First-principles data

formula & space group & method & remark & result & observed \\
\hline
trirutile nickel tantalate & - & r²SCAN+U & - & mean-field transition temperature TMF 15 K; asymptotic Curie temperature -14 K & Curie-Weiss temperature = -32 K (from the magnetic susceptibility, on a powder) \\
CaFeO2Cl & C2/m & r2SCAN & - & mean-field transition temperature TMF 652 K & - \\
titanium manganese platinum carbide (Ti2MnPtC) & P4/mmm & r2SCAN & - & mean-field transition temperature TMF 772 K & - \\
lithium rhenium oxide (Li5ReO5) & C2/m & r2SCAN & With all its spins parallel, the crystal lies 49 meV per spin above this order in r2SCAN, which is far less than in the model. So its spins don't follow the model, and none of these values can be relied on & mean-field transition temperature TMF 818 K; asymptotic Curie temperature -695 K; magnon bandwidth 299 meV; spin-wave velocity along the fastest direction 170 km s⁻¹ & - \\